Simulation summary

Crystal  Symmetry  Case  Functional  Electronic heat capacity coefficient γ [mJ/(mol K²)]  experiment
1T-niobium(IV) selenide (NbSe2)  P-3m1, #164  +2.4% [1-100] uniaxial strain  PBEsol+DMFT  5.187  unstrained NbSe2 (P63/mmc): Sommerfeld coefficient = 20.49 mJ/(mol K²)
Co7Al  Fm-3m, #225  -  PBEsol+DMFT  91.44  -
Co5Cu3  R-3m, #166  +2.25% equibiaxial strain in (0001)  PBEsol+DMFT  188.24  -
Co3Al5  Cmmm, #65  -  PBEsol+DMFT  15.168  -
ZrNbSb  I4/mmm, #139  -1% equibiaxial strain in (100)  PBEsol+DMFT  3.801  -
TiRu4NiAl2  R-3m, #166  -  PBEsol+DMFT  14.776  -
Hf3Nb3Sn2  R32, #155  (1,1) superlattice  PBEsol+DMFT  27.120  -
LaRh  P21/m, #11  -  PBEsol+DMFT  1.614  -
Li2LaNi  Cmcm, #63  -  PBEsol+DMFT  7.172  -
FeRu4In5  P4/mmm, #123  under 7.5 GPa pressure  PBEsol+DMFT  57.12  -
Ni2Cu2In5Bi  P3m1  -  PBEsol+DMFT  9.35  -
Ti2RuZn  P4/mmm, #123  -  PBEsol+DMFT  4.148  -
HoFe2B2  I4/mmm, #139  -  PBEsol+DMFT  22.390  -
Y2CrRu2  Immm, #71  -  PBEsol+DMFT  21.265  -
rutile ruthenia (RuO2)  -  +1.5% axial strain along [100] at fixed cross-section  PBEsol+DMFT  15.936  RuO2 (P42/mnm): Sommerfeld coefficient = 5.13 mJ/(mol K²) (from 1.1 to 10 K, from the heat capacity, on a single crystal)
Ti2Ta2Zn(010) surface  Fmmm, #69  film 6.5 angstroms in thickness  PBEsol+DMFT  20.950  -
TiGaAl  P4/nmm, #129  -  PBEsol+DMFT  5.067  -
VSn  P6/mmm, #191  -  PBEsol+DMFT  7.356  -
TiWCo9Cu  R3m, #160  -0.75% [1-100] uniaxial strain  PBEsol+DMFT  94.15  -
SrNiSn2Ge  I4mm  -  PBEsol+DMFT  3.585  -
TiVN  P3m1, #156  -  PBEsol+DMFT  2.844  -
CoPtZn2  Fm-3m  (110) surface, 4.2 Å film  PBEsol+DMFT  162.08  -
HfTiCN  I41md, #109  same cell size and shape as HfZrCN  PBEsol+DMFT  3.844  -
Hf2MnFe3  R-3m, #166  -  PBEsol+DMFT  51.006  -